{"compound": "MgO₄V₂", "space_group": "Pbcm, orthorhombic", "method": "r2SCAN+U", "field gradient Vzz (Mg) [×10²¹ V/m²]": 1.90, "field gradient's asymmetry (Mg)": 0.62, "quadrupole coupling size (Mg) [MHz]": 9.15, "highest NQR line (Mg) [MHz]": 2.58, "field gradient Vzz (V) [×10²¹ V/m²]": -6.31, "field gradient's asymmetry (V)": 0.33}
{"compound": "CdCu₃O₁₂Ti₄", "space_group": "Im3̄, cubic", "method": "BLYP", "volume [Å³/atom]": 10.7, "experiment": "volume = 10.09 Å³/atom (diffraction)"}
{"compound": "BiCa₂OSbSr₂", "space_group": "I4mm, tetragonal", "system": "hole carriers", "method": "r2SCAN + SOC", "remark": "The undoped crystal's own electrons and holes change the coefficient by 10 μV/K or more up to 10¹⁸ per cm³ at 900 K, and the second set's often at heavier doping and lower temperature too. Those values hang on the gap, and on giving electrons and holes the same relaxation time. r2SCAN usually makes a gap too narrow. HSE06 gives these bands a gap of 0.90 eV", "Seebeck coefficient at 300 K (doping 1e+18 per cm³) [μV/K]": 395, "Seebeck coefficient at 300 K (doping 1e+19 per cm³) [μV/K]": 209, "Seebeck coefficient at 300 K (doping 1e+20 per cm³) [μV/K]": 71, "Seebeck coefficient at 300 K (doping 1e+21 per cm³) [μV/K]": 17}
{"compound": "AgP₂ScSe₆", "space_group": "P3̄1c, trigonal", "system": "H interstitial defect", "method": "r2SCAN+rVV10 with HSE06 band edges", "transition level above valence band (+1/-1) [eV]": 1.01, "transition level below conduction band (+1/-1) [eV]": 1.38}
{"compound": "Na₂PaS₆U₂", "space_group": "C2/m, monoclinic", "method": "r2SCAN+rVV10", "energy above hull [meV/atom]": 76, "cohesive energy [eV/atom]": 5.34, "density [g/cm³]": 5.64, "formation energy with spin-orbit coupling [eV/atom]": -1.732}
{"compound": "As₆O₂₄SrZr₄", "space_group": "R3̄, rhombohedral", "system": "mobile electrons", "method": "r2SCAN + SOC", "Seebeck coefficient at 600 K (doping 1e+18 per cm³) [μV/K]": -736, "Seebeck coefficient at 600 K (doping 1e+19 per cm³) [μV/K]": -538, "Seebeck coefficient at 600 K (doping 1e+20 per cm³) [μV/K]": -339, "Seebeck coefficient at 600 K (doping 1e+21 per cm³) [μV/K]": -145}
{"compound": "Be₂HgS₄Zn", "space_group": "P4̄2m, tetragonal", "method": "PBEsol", "volume [Å³/atom]": 17.8}
{"compound": "C12H8B2I2", "space_group": "C2/m", "method": "r2SCAN + SOC", "valence spin splitting [meV]": 0.00, "valence spin splitting coefficient α [eV Å]": 0.00, "conduction spin splitting [meV]": 0.00, "conduction spin splitting coefficient α [eV Å]": 0.00}
{"compound": "Li₂Nb₄O₁₁", "space_group": "C2/m, monoclinic", "method": "r2SCAN + SOC", "valence spin splitting [meV]": 0.00, "valence spin splitting coefficient α [eV Å]": 0.00, "conduction spin splitting [meV]": 0.00, "conduction spin splitting coefficient α [eV Å]": 0.00}
{"compound": "AgMgNaS₄Sn", "space_group": "I4̄, tetragonal", "method": "PBEsol", "mean electron mass [m_e]": 0.24}
{"compound": "Br₆CsLiRe", "space_group": "P3̄1c, trigonal", "method": "r2SCAN+rVV10", "energy above hull [meV/atom]": 80, "cohesive energy [eV/atom]": 3.21, "density [g/cm³]": 4.22, "formation energy with spin-orbit coupling [eV/atom]": -1.060}
{"compound": "TeS₂ (tellurium disulfide)", "space_group": "C2, monoclinic", "method": "HSE06 + SOC", "undoped Seebeck coefficient (900 K) [μV/K]": 315}
{"compound": "GeRu₃Y₂", "space_group": "R3̄m, rhombohedral", "method": "r2SCAN", "absorption of a small sphere in water (400 to 700 nm) [μm²/μm³]": 16, "absorption of a small sphere in water (700 to 1350 nm) [μm²/μm³]": 3.8}
{"compound": "GaPS₃Se", "space_group": "P1, triclinic", "method": "r2SCAN", "remark": "signs depend on the cell's orientation", "piezoelectric strain coefficient (d21) [pC/N]": 1.1, "piezoelectric strain coefficient (d22) [pC/N]": 1.7, "piezoelectric strain coefficient (d23) [pC/N]": -1.0, "piezoelectric strain coefficient (d24) [pC/N]": 0.6, "piezoelectric strain coefficient (d25) [pC/N]": 1.4, "piezoelectric strain coefficient (d26) [pC/N]": 1.3}
{"compound": "(112̄0) As₂B₄PSb surface", "space_group": "R3m, rhombohedral", "system": "6.8 Å thick", "method": "r2SCAN+rVV10", "surface electron affinity [eV]": 4.76}
{"compound": "Mg₂O₈P₂Sr", "space_group": "P3̄, trigonal", "method": "r2SCAN", "band edge's slope at 300 K (valence edge at a fixed lattice) [meV/K]": 1.33, "band edge's zero point shift (valence edge at a fixed lattice) [meV]": 621, "band edge's shift at 300 K (valence edge at a fixed lattice) [meV]": 892}
{"compound": "CuF₆InLi", "space_group": "P4₂nm, tetragonal", "method": "r2SCAN", "electron density of states mass [m_e]": 18, "effective density of conduction states at 300 K [per cm³]": 2e+21, "distance to the next conduction band of its spin [eV]": 0.00, "hole density of states mass [m_e]": 42, "effective density of valence states at 300 K [per cm³]": 6.8e+21, "distance to the next valence band of its spin [eV]": 0.00}
{"compound": "MgSc₅Zr₄", "space_group": "P4/mmm, tetragonal", "method": "r2SCAN", "nearest neighbours (Sc–Zr) [Å]": 3.15, "nearest neighbours (Mg–Mg) [Å]": 3.23, "nearest neighbours (Sc–Sc) [Å]": 3.23}
{"compound": "Hg₂LiSSe₃Tl", "space_group": "Cm, monoclinic", "method": "HSE06", "theoretical band gap [eV]": 0.93}
{"compound": "Ba2Pd4GeSb3", "space_group": "P-4m2", "method": "r2SCAN", "resistivity times mean free path along worst axis [×10⁻¹⁶ Ω m²]": 40.2}
{"compound": "4H-silicon carbide", "system": "pair made of Cl replacing C and a C antisite on the Si site", "method": "r2SCAN", "remark": "C_Si–Cl_C(-1) can rearrange into a lower defect; C_Si–Cl_C can rearrange into a lower defect", "transition level above valence band (0/-1) [eV]": 2.50}
{"compound": "F₅GaPb", "space_group": "C2/c, monoclinic", "method": "r2SCAN", "energy above hull [meV/atom]": 37, "cohesive energy [eV/atom]": 4.18, "density [g/cm³]": 5.81, "formation energy with spin-orbit coupling [eV/atom]": -2.690}
{"compound": "Au₈Ca₂GaZn₃", "space_group": "C222, orthorhombic", "method": "r2SCAN", "field gradient Vzz (Ca) [×10²¹ V/m²]": 0.66, "field gradient's asymmetry (Ca)": 0.07, "quadrupole coupling size (Ca) [MHz]": 0.651, "highest NQR line (Ca) [MHz]": 0.139, "field gradient Vzz (Ga) [×10²¹ V/m²]": -1.22, "field gradient's asymmetry (Ga)": 0.09}
{"compound": "melt-quenched amorphous Fe₅₇B₁₆Ti₁₆Si₁₁", "method": "r2SCAN", "remark": "a learned potential made the glass", "density [g/cm³]": 6.413, "mean coordination": 12.17, "mean bond length [Å]": 2.535, "formation energy [eV/atom]": -0.144}
{"compound": "Ag2InGaTe2Se2", "space_group": "C2", "method": "r2SCAN+rVV10", "elastic constant (C44) [GPa]": 19.1, "elastic constant (C55) [GPa]": 9.8, "elastic constant (C66) [GPa]": 18.0, "elastic constant (C15) [GPa]": 1.5, "elastic constant (C25) [GPa]": 1.3, "elastic constant (C35) [GPa]": 1.3}
{"compound": "CdGa₂S₄ (cadmium thiogallate)", "space_group": "P4̄2m, tetragonal", "method": "PBEsol", "energy of formation [eV/atom]": -0.70}
{"compound": "Ir₂Sr₂Zn₃", "space_group": "C2/m, monoclinic", "method": "r2SCAN", "permittivity at 633 nm (ε1)": -5.7, "permittivity at 633 nm (ε2)": 13}
{"compound": "Mg₄PdRh₃", "space_group": "I4/mmm, tetragonal", "method": "r2SCAN", "energy of formation [eV/atom]": -0.55}
{"compound": "Y3Pd4Zn2", "space_group": "C2/m", "method": "r2SCAN", "mean Bader charge (Y) [e]": 1.74, "mean Bader charge (Pd) [e]": -1.24, "mean Bader charge (Zn) [e]": -0.12}
{"compound": "AcPdSi₃", "space_group": "I4mm, tetragonal", "method": "r2SCAN", "mean Bader basin volume (Ac) [Å³]": 23.2, "mean Bader basin volume (Pd) [Å³]": 20.6, "mean Bader basin volume (Si) [Å³]": 17.6}
{"compound": "ZrS₂/ZrSe₂ heterobilayer", "method": "HSE06 with r2SCAN's spin-orbit shift", "theoretical lower sheet's gap [eV]": 1.08, "theoretical upper sheet's gap [eV]": 1.98}
{"compound": "Sn₄SrTe₅", "space_group": "Immm, orthorhombic", "method": "HSE06 + SOC", "undoped conductivity over relaxation time (a, 300 K) [×10¹⁸ per Ω m s]": 9.2e-05, "undoped conductivity over relaxation time (a, 600 K) [×10¹⁸ per Ω m s]": 0.032, "undoped conductivity over relaxation time (a, 900 K) [×10¹⁸ per Ω m s]": 0.34, "undoped conductivity over relaxation time (b, 300 K) [×10¹⁸ per Ω m s]": 0.00014, "undoped conductivity over relaxation time (b, 600 K) [×10¹⁸ per Ω m s]": 0.054, "undoped conductivity over relaxation time (b, 900 K) [×10¹⁸ per Ω m s]": 0.63}